CsZnAuS2 (space group Cmme, orthorhombic) | r2SCAN+rVV10 | average volume per atom 26 Å³/atom
Bi6RuO12 (space group P-1) | r2SCAN meta-GGA | average volume per atom 15 Å³/atom
Ta2V3Rh (space group R-3m, rhombohedral) | r2SCAN+D3(BJ)-ATM | average volume per atom 15 Å³/atom
Y2AgGe (space group Amm2, orthorhombic) | r2SCAN meta-GGA | average volume per atom 24 Å³/atom
Ba6IrPtBi (space group P312) | r2SCAN+rVV10 | average volume per atom 46 Å³/atom
LiYS2 (space group I4_1/amd, tetragonal) | r2SCAN meta-GGA | average volume per atom 21 Å³/atom
Mn2GaPaO6 (space group R3, rhombohedral) | r2SCAN meta-GGA | average volume per atom 12 Å³/atom
Cs3KNa2Y2(O2)F10 (space group C2/c, monoclinic) | r2SCAN+rVV10 | average volume per atom 18 Å³/atom
MnScSe3 (space group R-3, rhombohedral) | r2SCAN meta-GGA | average volume per atom 23 Å³/atom
L12 ZrIr3 (space group Pm-3m, cubic) | r2SCAN meta-GGA | average volume per atom 16 Å³/atom [measured: volume = 15.33 Å³/atom (diffraction)]
ordered Mg0.5Zn0.5S (space group P3m1, trigonal), +3% uniaxial strain along [1-100] | DFT (PBEsol) | average volume per atom 21 Å³/atom
CoGe2 (space group Cmce, orthorhombic) | r2SCAN meta-GGA | average volume per atom 14 Å³/atom
Hf2InC MAX phase, at 4 GPa | MS0 | average volume per atom 17 Å³/atom
jeppeite (K2Ti6O13) (space group C2/m, monoclinic) | MS2 | average volume per atom 13 Å³/atom [measured: volume = 12.73 Å³/atom (diffraction)]
Ca4O(PO4)2 (space group P2_1, monoclinic) | r2SCAN meta-GGA | average volume per atom 13 Å³/atom [measured: volume = 13.29 Å³/atom (diffraction)]
Cd2SiO4 (space group I-42m, tetragonal) | DFT-LDA | average volume per atom 15 Å³/atom
BiFeO3 (space group R-3c, rhombohedral) | DFT (PBEsol) (remark: doubtful) | average volume per atom 11 Å³/atom [measured: BiFeO3 (R3c): volume = 12.47 Å³/atom (295 K, diffraction)]
PdRhTe4 (space group P2/m, monoclinic) | r2SCAN+rVV10 | average volume per atom 24 Å³/atom
Ti8FeRh3 (space group P4/mmm) | r2SCAN meta-GGA | average volume per atom 15 Å³/atom
CsNdSe2 (space group R-3m, rhombohedral) | HSE06 hybrid DFT | average volume per atom 35 Å³/atom
SrV2O6 (space group C222, orthorhombic) | r2SCAN meta-GGA | average volume per atom 14 Å³/atom [measured: SrV2O6 (Pnma): volume = 12.49 Å³/atom (diffraction)]
Co10NiPtAl4 (space group Imm2) | SevenNet-l3i5 (machine-learned potential) | average volume per atom 12 Å³/atom
orthorhombic CrB | optB88-vdW | average volume per atom 8 Å³/atom [measured: volume = 8.50 Å³/atom (diffraction)]
Ba2SrLa3Ca6 (space group I4mm, tetragonal) | r2SCAN+rVV10+SOC | average volume per atom 45 Å³/atom
K3SrPu2O9 (space group Cm, monoclinic) | r2SCAN meta-GGA | average volume per atom 16 Å³/atom
YCuMgS3 (space group Pnma, orthorhombic) | r2SCAN meta-GGA | average volume per atom 18 Å³/atom
La4MnPdN4 (space group Cmmm, orthorhombic) | DFT (PBEsol) | average volume per atom 17 Å³/atom
GaNbO4 (space group Pnc2, orthorhombic) | r2SCAN meta-GGA | average volume per atom 11 Å³/atom [measured: GaNbO4 (C2): volume = 12.59 Å³/atom (diffraction)]
TaWSi2C4 (space group P3m1, trigonal) | MS-PBEl | average volume per atom 12 Å³/atom
Mo3Ni2N (space group P4132) | r2SCAN meta-GGA | average volume per atom 12 Å³/atom [measured: volume = 12.17 Å³/atom (diffraction)]
spinel Sn3N4 (space group Fd-3m) | LAK | average volume per atom 14 Å³/atom
Sn2GeO6 (space group Pbcn, orthorhombic) | r2SCAN+rVV10 | average volume per atom 11 Å³/atom